1. B2 YMg: HSE06+D3 ΔHf -0.14 eV/atom [experiment: formation enthalpy -25.2 kJ/mol (powder)]
2. RbGaSbH (space group P3m1): r2SCAN+D3(BJ) ΔHf -0.43 eV/atom
3. Ti5Pt (space group Cmmm): MACE-MPA-0 (machine-learned potential) ΔHf -0.36 eV/atom
4. BiPd2ZrS6 (space group P21/c), without spin polarization: r2SCAN+rVV10 ΔHf -0.79 eV/atom